{"compound": "ordered Mg₀.₂₅Cd₀.₇₅S", "space_group": "P4̄3m", "method": "HSE", "total magnetic moment per atom [Bohr magnetons per atom]": 0.00}
{"compound": "YRuSn2", "space_group": "Cmcm", "method": "r²SCAN", "total magnetic moment per atom [Bohr magnetons per atom]": 0.00}
{"compound": "Ba2NiOsO6", "space_group": "Fm-3m", "method": "r2SCAN+U", "total magnetic moment per atom [Bohr magnetons per atom]": 0.40, "measured": "Ba2NiOsO6 (P-3m1): saturation moment per atom 0.071 μB (powder, 5 K, SQUID isothermal magnetization)"}
{"compound": "MgCo3Zn2", "space_group": "P4/mmm", "method": "r²SCAN", "total magnetic moment per atom [Bohr magnetons per atom]": 0.00}
{"compound": "CoZrRuO₆", "space_group": "P2/m", "method": "r2SCAN+U", "total magnetic moment per atom [Bohr magnetons per atom]": 0.00}
{"compound": "ZnNiCr₄Te₈", "space_group": "F4̄3m", "method": "r²SCAN", "remark": "the magnetic order is undecided", "total magnetic moment per atom [Bohr magnetons per atom]": 0.75}
{"compound": "Cu₂MnGeTe₂S₂", "space_group": "Fmm2", "method": "r²SCAN", "total magnetic moment per atom [Bohr magnetons per atom]": 0.00}
{"compound": "AcRhO₃", "space_group": "Pnma", "method": "r²SCAN", "total magnetic moment per atom [Bohr magnetons per atom]": 0.00}
{"compound": "Ti3Ru", "space_group": "Fm-3m", "method": "vdW-DF", "total magnetic moment per atom [Bohr magnetons per atom]": 0.57}
{"compound": "Mg₄NiRh₅", "space_group": "P4/mmm", "method": "r²SCAN", "total magnetic moment per atom [Bohr magnetons per atom]": 0.24}
{"compound": "SrNi₂Ir", "space_group": "R3̄m", "method": "r²SCAN", "total magnetic moment per atom [Bohr magnetons per atom]": 0.23}
{"compound": "HfMnSb₂", "space_group": "P3̄m1", "method": "r²SCAN", "total magnetic moment per atom [Bohr magnetons per atom]": 1.07}
{"compound": "CrTl", "space_group": "Fd3̄m", "method": "HSE", "total magnetic moment per atom [Bohr magnetons per atom]": 0.00}
{"compound": "Zn3O", "space_group": "P3m1", "method": "r²SCAN", "total magnetic moment per atom [Bohr magnetons per atom]": 0.00}
{"compound": "MnPdCu₄", "space_group": "C2/m", "method": "r²SCAN", "total magnetic moment per atom [Bohr magnetons per atom]": 0.74}
{"compound": "GdBe13", "space_group": "Fm-3c", "method": "r²SCAN", "total magnetic moment per atom [Bohr magnetons per atom]": 0.00}
{"compound": "Sc₃In", "space_group": "Pmmn", "method": "r²SCAN", "total magnetic moment per atom [Bohr magnetons per atom]": 0.48, "measured": "Sc3In (hexagonal, P63/mmc): saturation moment per atom 0.045 μB"}
{"compound": "ScTi₅W₂Zn₄", "space_group": "I4/mmm", "method": "AM05", "total magnetic moment per atom [Bohr magnetons per atom]": 0.04}
{"compound": "NbRu2Zn", "space_group": "P4/mmm", "method": "r²SCAN", "total magnetic moment per atom [Bohr magnetons per atom]": 0.00}
{"compound": "Y₅Rh₂O₁₂", "space_group": "C2/m", "method": "r²SCAN", "total magnetic moment per atom [Bohr magnetons per atom]": 0.16}
{"compound": "CeOsSi", "space_group": "P4/nmm", "method": "r²SCAN", "total magnetic moment per atom [Bohr magnetons per atom]": 0.00}
{"compound": "ZnMnWO6", "space_group": "P42nm", "method": "r2SCAN+U", "total magnetic moment per atom [Bohr magnetons per atom]": 0.00}
{"compound": "Ba₃W₂O₉", "space_group": "R3̄c", "method": "HSE", "total magnetic moment per atom [Bohr magnetons per atom]": 0.00}
{"compound": "Zr₂Ta₂C₃", "space_group": "R3̄m", "method": "r²SCAN", "total magnetic moment per atom [Bohr magnetons per atom]": 0.00}